First-principles data

AlPO₄ in I-4, tetragonal, at p = 4 GPa by HSE06@PBE -> calculated electronic band gap 8.10 eV; vs measured: AlPO4 (phase not stated) at ambient pressure: optical gap 8.1 eV
CsLuO2 in I-42d by HSE06 -> calculated electronic band gap 4.53 eV
Hg₂BaO₂ in Cmcm, orthorhombic by r2SCAN+rVV10 -> calculated electronic band gap 2.27 eV
BAl2P3 in P3m1 by PBEsol -> calculated electronic band gap 0.84 eV
CsKP2S6 in C2 by HSE06 -> calculated electronic band gap 3.75 eV
cuprite Cu₂O, at p = 16 GPa by GW (G0W0 from PBE) -> calculated electronic band gap 0.83 eV; vs measured: Cu2O (cuprite, Pn-3m) at ambient pressure: band gap 2.0 eV
Zn₂SrSb₂ in P-3m1, trigonal, biaxially strained by +4.5% in the (0001) plane by LAK -> calculated electronic band gap 0.00 eV; vs measured: unstrained Zn2SrSb2 (P-3m1): band gap 0.27 eV (polycrystal, thermal gap from the Seebeck maximum)
Nb, -1% [110] uniaxial strain by LDA -> calculated electronic band gap 0.00 eV; vs measured: unstrained Nb (Im-3m): band gap 0 eV (a metal, no gap)